Computed values

Within r²SCAN + SOC, AcNaO8S2 (P-1, #2) is found to have an electronic band gap at the r2SCAN+SOC level of 6.67 eV.
Al2MgSe2Te2 (C2, #5) was studied in r²SCAN + SOC, where its electronic band gap at the r2SCAN+SOC level equals 2.34 eV.
Within r²SCAN + SOC, Cl3CuLi2 (Imm2, #44) is found to have an electronic band gap at the r2SCAN+SOC level of 2.69 eV.
C13H9Cl2N5 (P-1) was studied in r²SCAN + SOC, where its electronic band gap at the r2SCAN+SOC level equals 3.34 eV.
Within r²SCAN + SOC, AsFO2Pb (Cmcm, #63) is found to have an electronic band gap at the r2SCAN+SOC level of 2.40 eV.
Within r²SCAN + SOC, CsF10In3 (Pmma, #51) is found to have an electronic band gap at the r2SCAN+SOC level of 4.69 eV.
Within r²SCAN + SOC, Bi2MgO6 (P4_2/mnm, #136) is found to have an electronic band gap at the r2SCAN+SOC level of 0.14 eV. In experiments on it, the optical gap is 1.8 eV (at an unstated temperature, on a degenerate n-type polycrystal).
Within r²SCAN + SOC, Br2Pb3Se2 (C2/m, #12) is found to have an electronic band gap at the r2SCAN+SOC level of 0.95 eV. Experiment gives Br2Pb3Se2 (cubic) a band gap of 1.48 eV.
Within r²SCAN + SOC, C14H17N3S (P-1, #2) is found to have an electronic band gap at the r2SCAN+SOC level of 1.87 eV.
BiCa2Cl8Na (P2/m, #10) was studied in r²SCAN + SOC, where its electronic band gap at the r2SCAN+SOC level equals 3.10 eV.
C12H14O4S3 (P-1, #2) was studied in r²SCAN + SOC, where its electronic band gap at the r2SCAN+SOC level equals 2.76 eV.
Br3CsRbTl (P2_1/m, #11) was studied in r²SCAN + SOC, where its electronic band gap at the r2SCAN+SOC level equals 3.36 eV.
Ga2GeTe (I-42d, #122) was studied in r²SCAN + SOC, where its electronic band gap at the r2SCAN+SOC level equals 0.61 eV.
LiO7P2Tl (P2_1, #4) was studied in r²SCAN + SOC, where its electronic band gap at the r2SCAN+SOC level equals 3.12 eV.
IrSSb (Pbca, #61) was studied in r²SCAN + SOC, where its electronic band gap at the r2SCAN+SOC level equals 1.43 eV.
Within r²SCAN + SOC, H6NO3P (P2_1/c, #14) is found to have an electronic band gap at the r2SCAN+SOC level of 7.25 eV.
Within r²SCAN + SOC, C24H30Cl2N6Pd (P-1) is found to have an electronic band gap at the r2SCAN+SOC level of 3.26 eV.
Br2Cs2F4Pd (I4/mmm, #139) was studied in r²SCAN + SOC, where its electronic band gap at the r2SCAN+SOC level equals 0.84 eV.
Within r²SCAN + SOC, C36H28N2NiO2 (P-1, #2) is found to have an electronic band gap at the r2SCAN+SOC level of 1.72 eV.
Within r²SCAN + SOC, CsBr4 (P21/c) is found to have an electronic band gap at the r2SCAN+SOC level of 2.25 eV.
Within r²SCAN + SOC, CaZrSiO5 (C2/c) is found to have an electronic band gap at the r2SCAN+SOC level of 5.09 eV.
Ba2SnP2 (P21/c) was studied in r²SCAN + SOC, where its electronic band gap at the r2SCAN+SOC level equals 0.56 eV.
ordered Tl2Te0.5Se0.5 (P2_1/m, #11) was studied in r²SCAN + SOC, where its electronic band gap at the r2SCAN+SOC level equals 0.46 eV.
KN7P4 (Pnma, #62) was studied in r²SCAN + SOC, where its electronic band gap at the r2SCAN+SOC level equals 4.48 eV.